Computed values

formula  space group  case  lab value  theory  result
trigonal SrMo₂N₂  P-3m1  -  -  DFT (PBEsol)  ΔHf -0.55 eV per atom
NaAgO  I4/mmm  -  -  r2SCAN+rVV10  shear elastic modulus 21 GPa; elastic modulus 56 GPa
LaAcMo2N6  Pc  -  -  r2SCAN+D4  crystallographic density Dx 8.01 g/cm³
orthorhombic Pt₅Ga₃  Pbam  -  Pt5Ga3 (Cmmm): volume = 14.74 Å³/atom (diffraction)  DFT (PBE)  atomic volume 15.3 Å3/atom
tetragonal TbCr₂Si₂  I4/mmm  -  -  DFT (r2SCAN)  atomic volume 17.0 Å3/atom
CrB-type YSi  Cmcm  -  density = 4.515 g/cm³ (X-ray), a = 4.26, b = 10.53, c = 3.83 Å (orthorhombic Cmcm, 300 K, powder XRD, on the paper's own axes)  DFT (PBEsol)  crystallographic density Dx 4.611 g/cm³; avg. NN distance rNN 2.704 Å; length of lattice vector a 4.236 Å; lattice constant b 10.46 Å; cell length c 3.804 Å; mean distance d_avg of the 15 nearest atoms from the Y site 3.339 Å
BaAgAuSe2  I-4m2  -  -  r2SCAN+rVV10  atomic volume 24.3 Å3/atom
hexagonal GaTe  P63/mmc  sheet, 1 layer  -  PBE+D3(BJ)  cleavage energy Ecl 0.31 J/m^2